ScZr2Ni (Cmcm, orthorhombic) by r2SCAN -> mean atomic volume 19.9 Å3/atom
UMo2O8 (Pban, orthorhombic) by r2SCAN -> mean atomic volume 13.9 Å3/atom; vs expt.: UMo2O8 (Pbca): volume = 15.85 Å³/atom (diffraction)
CdSnSTe (I-4m2) by PBEsol -> mean atomic volume 25.2 Å3/atom
ordered CdSiP0.5Sb0.5As (C2, monoclinic), uniaxially strained by +1% along [010] by r2SCAN+D4+SOC -> mean atomic volume 24.5 Å3/atom
VNi6In (P4/mmm) by BEEF-vdW -> mean atomic volume 12.3 Å3/atom
Rb2Pu3TiO12 (R-3, rhombohedral) by r2SCAN+U -> mean atomic volume 17.1 Å3/atom
ordered AlAs0.4Sb0.6 (Imm2, orthorhombic) by r2SCAN -> mean atomic volume 26.7 Å3/atom
ordered In2Se0.5S0.5 (Amm2, orthorhombic) by HSE06 -> mean atomic volume 26.1 Å3/atom
HfTi2Ta (P4/mmm, tetragonal) by r2SCAN -> mean atomic volume 19.0 Å3/atom
SrCeN2 (R-3m) by PET-OMat-S+D3(BJ) (machine-learned potential) -> mean atomic volume 16.9 Å3/atom; vs expt.: volume = 17.00 Å³/atom (diffraction)
Sc2InS (R-3m), +3% uniaxial strain along [1-100] by r2SCAN+D3(BJ)-ATM -> mean atomic volume 20.9 Å3/atom
Nb5Al3B (P63/mcm, hexagonal) by r2SCAN -> mean atomic volume 15.9 Å3/atom
Ni34Zn12N11 (Cmmm, orthorhombic) by r2SCAN -> mean atomic volume 10.4 Å3/atom
CuPtRhS4 (Imma, orthorhombic) by r2SCAN -> mean atomic volume 17.3 Å3/atom
Ca2FeSbO6 (P21/m, monoclinic) by r2SCAN+U -> mean atomic volume 11.7 Å3/atom
NaAg2GaF6 (P21/c, monoclinic) by r2SCAN -> mean atomic volume 12.9 Å3/atom